PdAs₂O₆ in #53 was studied in r²SCAN, where its convex hull distance ΔE_hull equals 62 meV per atom, its cohesive energy per atom equals 4.02 eV atom⁻¹ and its density equals 4.35 g/cm3.
Within HSE06, Mg₂AsN₃ in #36 (remark: doubtful: two programs disagree under PBEsol) is found to have an E_form of -0.6 eV atom⁻¹.
Within r²SCAN, Ni₅Rh₂Zn in #69 is found to have a shear modulus of 94.1 GPa, a Young's modulus of 246 GPa, a lateral contraction ratio ν of 0.31, a density of 9.95 g/cm3, a bulk modulus under hydrostatic loading of 210 GPa and a universal elastic anisotropy (A_U) of 0.90.
Within PBEsol, SrTa₂O₆ in #123 is found to have an average volume per atom of 14 Å^3/atom. In the lab, SrTa2O6 (Pnma) shows a volume of 13.12 Å³/atom (diffraction).
Within r²SCAN, SrY₂P in #166 is found to have a DOS within ~0.2 eV of E_F of 0.984 states/eV per atom, a mean Fermi speed of 2.438 10⁵ m/s, a directionally averaged bare plasma frequency of 2.444 eV, a ħω_p,ab of 2.828 eV, an unscreened plasma frequency along c of 1.385 eV and a mean ρ_0 × λ over crystal directions of 23.63 10⁻¹⁶ Ω m².
P-62m SrP(10-10) on I23 Bi12SiO20(110) was studied in r2SCAN+rVV10, where its interface separation energy equals 1.40 J/m^2, its minimum interfacial distance equals 2.33 Å and its interfacial dipole equals -0.413 eV.
Within PBEsol, ZrSiS in P4/nmm (-1% biaxial strain in the (110) plane) is found to have an average volume per atom of 16 Å^3/atom. In the lab, unstrained ZrSiS (P4/nmm) shows a volume of 16.95 Å³/atom (diffraction).
Within r²SCAN, RbBaRhH6 in F-43m is found to have a convex hull distance ΔE_hull of 0.0 meV per atom, a cohesive energy per atom of 3.03 eV atom⁻¹ and a density of 4.06 g/cm3.
Within r²SCAN, BaPdSnSi₂ in #107 is found to have a reflectance dip wavelength of 670 nm and a minimum reflectance of the dip of 49 %.
Within HSE06, Rb₂CrCl₄F₂ in #69 is found to have a computed direct band gap of 1.85 eV.
Rh3Bi2S2 in C2/m was studied in r²SCAN, where its occupation n_3p per S atom equals 4.4 and its occupied S 3p band center relative to the Fermi level equals -4.30 eV.
Sc₂PtSn in #225 was studied in r2SCAN+rVV10, where its magnetic moment equals 0.0 μ_B/atom.
Within LDA, Si₃C in #44 is found to have an average volume per atom of 14 Å^3/atom.
FeRuO₄(0 0 1) surface in #14 (top layer 2 O, then FeRu, from the bulk band edges) was studied in HSE06, where its surface ionization potential (IP) equals 7.2 eV.
Within r²SCAN, Fe8Ga2Sn in C2/m is found to have a bulk modulus B of 144 GPa.
Within SevenNet-0 (machine-learned potential), ScMnCo₄ in #216 (using the YMnCo₄ cell parameters) is found to have a lowest zone-centre optic mode frequency (negative when imaginary) of 101.7 cm⁻¹.
Within MACE-MPA-0 (machine-learned potential), Ba₁₀InGa in #139 is found to have a polycrystalline transverse sound velocity of 1.337 km/s and a Debye temperature from elastic wave velocities of 117.3 K.
ZnPSe₂S in #2 was studied in r2SCAN+D3(BJ), where its lowest zone-centre optic mode frequency (negative when imaginary) equals 49.96 cm⁻¹.
Within r2SCAN with HSE06 band edges, Na on Ba's site in cubic BaF2 in Fm-3m (remark: further charges may be stable) is found to have a (0/-) level relative to the valence band maximum of 2.81 eV and a (0/-) level's depth below the conduction band minimum of 5.96 eV.
Within r²SCAN, Nb₁₃Pd₃ in #38 is found to have a partial DOS of Nb 4d states at E_F per eV and Nb atom of 0.81 and a partial DOS of Pd 4d states at E_F per eV and Pd atom of 0.37.
CrFeCoSi in #216 was studied in r²SCAN, where its mean atoms-in-molecules (AIM) charge on Cr equals 0.77 e, its mean atoms-in-molecules (AIM) charge on Fe equals -0.40 e, its mean atoms-in-molecules (AIM) charge on Co equals -0.37 e and its mean atoms-in-molecules (AIM) charge on Si equals 0.00 e.
Ce₂PtIn₈ in #123 was studied in r²SCAN, where its computed energy gap equals 0.0 eV.
CaC₂O₂N₂ in #161 was studied in r²SCAN, where its frequency of the strongest Raman-active phonon equals 726 cm⁻¹, its area fraction of the most intense Raman line in per cent equals 13, its scattering efficiency of the most intense Raman band equals 34 ×10⁻⁹ per cm per sr, its combined scattering efficiency of all Raman-active modes equals 260 ×10⁻⁹ per cm per sr and its directionally averaged high-frequency permittivity equals 3.14.
K2(H6TeO6)(SeO4) in C2/c was studied in r²SCAN, where its V_zz at the Se nucleus equals -0.89 ×10²¹ V/m² and its η of the EFG at Se equals 0.73.